| Crystal | Symmetry | Case | measured | Method | Remark | Result |
|---|---|---|---|---|---|---|
| TiIr₂Zn | No. 123 | - | - | DFT-PBEsol | - | B_0 250 GPa |
| (C₈H₁₄N₂)Cl₂ | No. 2 | - | - | r²SCAN+rVV10 | - | elastic stiffness constant C44 9.9 GPa; elastic stiffness constant C55 11.0 GPa; elastic stiffness constant C66 4.2 GPa; elastic stiffness constant C14 -0.8 GPa; elastic stiffness constant C15 -1.5 GPa; elastic stiffness constant C16 -3.2 GPa |
| Ba3Sr2CaTe6 | C2/m | - | - | DFT-HSE06 | - | ε_inf 5.42; refractive index (RI) 2.33; birefringence δ 0.009; optical reflectivity at photon energies below E_g 0.159; electronic part of the polarisability (α_el) 66.8 Å³ per formula unit |
| melt-quenched amorphous Se-Sb-Ge (27 at.% Sb and 20 at.% Ge, balance Se) | - | - | - | r²SCAN+rVV10 | a learned potential made the glass; its conductivities tend to be high | Cahill-Pohl minimum thermal conductivity at room temperature 0.28 W/(m K); high-temperature limit of the Cahill-Pohl minimum thermal conductivity 0.28 W/(m K); longitudinal sound speed c_L 2.34 km/s; shear sound velocity 1.27 km/s |
| KLiSnF6 | P-31c | - | - | DFT-r2SCAN | - | magnitude of e²qQ/h at the Li site 0.036 MHz; highest nuclear quadrupole resonance frequency of lithium 0.018 MHz; EFG tensor eigenvalue V_zz for Sn 2.12 ×10²¹ V/m²; asymmetry parameter of the electric field gradient at Sn 0.00; EFG tensor eigenvalue V_zz for F 10.4 ×10²¹ V/m²; asymmetry parameter of the electric field gradient at F 0.15 |
| Sr₂Mg₃Au₄Al | No. 115 | - | - | DFT-r2SCAN | - | bulk resistivity times mean free path along the axis where the product is largest 28.0 ×10⁻¹⁶ Ω m² |
| SrNiCuGe₂ | No. 119 | - | - | DFT-r2SCAN | - | ΔE_f -0.44 eV per atom |
| Cs₂Li₄AsSb | No. 25 | - | - | HSEsol+SOC | without LO-TO splitting | top zone-centre optical mode 442 1/cm |
| Sr7LaFe8O24 | Pm-3m | - | - | r²SCAN+U | - | modulus of rigidity 99.9 GPa; Young's modulus of elasticity 250 GPa; Poisson's ratio (μ) 0.25; mass per unit volume 5.71 g/cm³; bulk modulus B 169 GPa; elastic anisotropy index Aᵁ 0.08 |
| MnP-type WP | No. 62 | - | density = 12.3 g/cm³ (MnP-type) | DFT-r2SCAN | - | modulus of rigidity 129 GPa; Young's modulus of elasticity 326 GPa; Poisson's ratio (μ) 0.26; mass per unit volume 12.3 g/cm³; bulk modulus B 223 GPa; elastic anisotropy index Aᵁ 0.41 |
| ordered Ge₀.₂₅Si₀.₇₅ | No. 115 | +1.6% uniaxial strain along [100] | - | DFT-HSE06 | - | theoretical bandgap energy 0.94 eV |
| MgSnF6 | Fm-3m | - | - | r²SCAN+rVV10+SOC | doubtful | m_h* (harmonic average over directions) 2.829 m_e |
| melt-quenched amorphous hafnium magnesium titanium silicon oxide (Hf₀.₆Mg₀.₂₃Ti₀.₁₂Si₀.₀₅O₁.₇₇) | - | - | - | r²SCAN+rVV10 | a learned potential made the glass; this method failed its lab check; its conductivities tend to be low | Allen–Feldman thermal conductivity κ_AF at room temperature 0.852 W/(m K); 300 K thermal diffusivity 0.331 mm²/s |
| Ca₃Rh₂Ge₇ | No. 65 | - | - | DFT-r2SCAN | - | N(E_F) 0.40 per eV per atom |
| Rb₄In₂Te₅ | No. 2 | - | - | DFT-HSE06 | - | theoretical E_g (direct) 2.20 eV |
| tetragonal Mn2B | I4/mcm | - | - | DFT-r2SCAN | - | modulus of rigidity 175 GPa; Young's modulus of elasticity 414 GPa |
| Ag2GeSSe2 | Cmc21 | (010) surface, 10.7 Å film | - | r²SCAN+rVV10 | - | E_vac − E_CBM 4.60 eV |
| CsSm₂CuSe₄ | No. 63 | - | - | r²SCAN+rVV10 | - | mean Cs on-site force constant 47 N/m; mean Sm on-site force constant 109 N/m; mean Cu on-site force constant 54 N/m; mean Se on-site force constant 99 N/m |
| melt-quenched amorphous GeSiTe₃ | - | - | - | r²SCAN+rVV10 | a learned potential made the glass | mass density ρ_m 4.744 g/cm³; Young's modulus of elasticity 20.455 GPa; mean coordination number (MCN) 2.777; average bond distance 2.587 Å; formation energy 0.037 eV per atom |
| WSn₃S₆Te₂ | No. 156 | - | - | DFT-HSE06 | - | DOS near E_F (about ±0.4 eV) 0.155 states/eV per atom |
| Ba₂Zn₄InSi₃ | No. 115 | - | - | DFT-r2SCAN | - | reflectance at 450 nm 55 %; reflectance at 550 nm 49 %; reflectance at 633 nm 48 %; reflectance at 650 nm 47 % |
| Nd₂Cu₂O₂SeS | No. 99 | - | - | DFT-r2SCAN | - | m* of holes parallel to the (001) plane 0.80 m_e; m_h* along c 4.6 m_e |
| Co₂Al₂S₅ | No. 5 | - | - | r²SCAN+rVV10 | - | volume per atom 19.7 Å³ per atom |
| Ca₂Zn₂SiGe | No. 187 | neutral point defect V_Ca, 24-atom cell, from the pure elements | - | DFT-PBEsol | - | formation energy E_f 3.35 eV |
| Y3ZnAl2 | P-3m1 | - | - | DFT-r2SCAN | - | absorption cross section per unit volume of a small sphere in water from 400 to 700 nm 13 μm²/μm³; absorption cross section per unit volume of a small sphere in water from 700 to 1350 nm 2.9 μm²/μm³ |
| AgRuF₅ | No. 15 | - | - | DFT-r2SCAN | has imaginary modes; without LO-TO splitting | top zone-centre optical mode 629 1/cm |
| Pd₁₂InSn₃ | No. 123 | - | - | DFT-r2SCAN | - | imaginary part of the dielectric constant due to interband transitions at 3 eV 11; imaginary part of the dielectric constant due to interband transitions at 5 eV 5.3 |
| melt-quenched amorphous zirconium barium oxide (Zr₀.₆₂Ba₀.₃₈O₁.₆₂) | - | - | - | r²SCAN with HSE06's shift | a learned potential made the glass | theoretical E_g (Tauc) 5.336 eV; refractive index n at λ = 633 nm 1.976 |
| MnV₅N₃ | No. 8 | - | - | DFT-r2SCAN | - | mass per unit volume 6.25 g/cm³; decomposition energy (negative if stable) 75 meV atom⁻¹; cohesive energy (E_coh) 5.51 eV per atom; density of states at the Fermi level 0.54 per eV per atom |
| ordered MgS₀.₂₅Se₀.₇₅ | No. 221 | at 9 GPa | - | DFT-PBEsol | without LO-TO splitting | top zone-centre optical mode 309 1/cm |
| Ca3WO6 | P21/c | - | band gap = 3.6 eV (powder, diffuse reflectance) | DFT-r2SCAN | - | theoretical E_g (direct) 3.86 eV; theoretical band gap in the presence of spin-orbit coupling 3.56 eV |
| Mn₅Ga₂B₂ | No. 64 | - | - | DFT-r2SCAN | - | average Mn Bader charge 0.48 e; average Ga Bader charge -0.27 e; average B Bader charge -0.93 e |